Q: What does HSE06+D3(BJ) give for a sheet of HfPt4S4Se6 [No. 12] (2 layers)?
A: The calculated band gap E_g is 1.29 eV.

Q: What does r²SCAN give for Nb4O5 [No. 87]?
A: The calculated band gap E_g is 0.00 eV.

Task: estimate the r²SCAN result for Ti3PtC [No. 74].
Answer: calculated band gap E_g 0.00 eV

Task: estimate the r²SCAN+rVV10 result for InSbSe [No. 6].
Answer: calculated band gap E_g 1.06 eV

Task: estimate the HSE result for Cs2NaTbCl6 [No. 225] (remark: 4f levels left out).
Answer: calculated band gap E_g 6.55 eV
Experiment gives Cs2NaTbCl6 (Fm-3m) an optical gap of 5.08 eV (nanostructure, UV-vis absorption).

Q: What does HSE give for CaZn2Ti2O7 [No. 44]?
A: The calculated band gap E_g is 4.31 eV.

Task: estimate the r²SCAN+U result for K5NpF9 [No. 36].
Answer: calculated band gap E_g 2.62 eV

Task: estimate the r²SCAN+rVV10 result for SnGeSe2 [No. 26].
Answer: calculated band gap E_g 0.94 eV

Q: What does r²SCAN+U+rVV10 give for (NH4)2Mn3(P2O7)2·2H2O [No. 14]?
A: The calculated band gap E_g is 3.93 eV.

Q: What does HSE give for Ag2BeGa2O5 [No. 160]?
A: The calculated band gap E_g is 2.38 eV.

Task: estimate the r²SCAN+rVV10 result for LaSnSe [I4/mmm].
Answer: calculated band gap E_g 0.00 eV

Task: estimate the r²SCAN+rVV10 result for Hf3NbS8 [No. 166].
Answer: calculated band gap E_g 0.00 eV

Q: What does HSE give for Cs3LiSi4As4Te4 [No. 160]?
A: The calculated band gap E_g is 2.28 eV.

Q: What does HSE give for MgYNi2P2 [No. 164]?
A: The calculated band gap E_g is 0.00 eV.

Task: estimate the r²SCAN+rVV10 result for C30H28Co2N6O10 [No. 2].
Answer: calculated band gap E_g 1.86 eV

Task: estimate the GW (G0W0 from r²SCAN) result for Li2TaNbO6 [No. 99].
Answer: calculated band gap E_g 4.09 eV

Q: What does HSE give for SrCa3SnSi [No. 166]?
A: The calculated band gap E_g is 0.75 eV.

Task: estimate the HSE result for TaW3N4 [No. 187].
Answer: calculated band gap E_g 0.00 eV

Task: estimate the HSE result for Ba2SrNp3N8 [R3m].
Answer: calculated band gap E_g 1.80 eV

Task: estimate the HSE result for Ag2TlBiCl6 [No. 146].
Answer: calculated band gap E_g 3.84 eV

Q: What does PBE0 give for Ca5(BO3)3F [No. 8]?
A: The calculated band gap E_g is 6.73 eV.

Task: estimate the r²SCAN+rVV10 result for Sn3Te [No. 123].
Answer: calculated band gap E_g 0.00 eV

Task: estimate the r²SCAN+rVV10 result for K9BiP4S16 [No. 18].
Answer: calculated band gap E_g 2.33 eV

Q: What does HSE give for CdGaSbTe [No. 160]?
A: The calculated band gap E_g is 0.59 eV.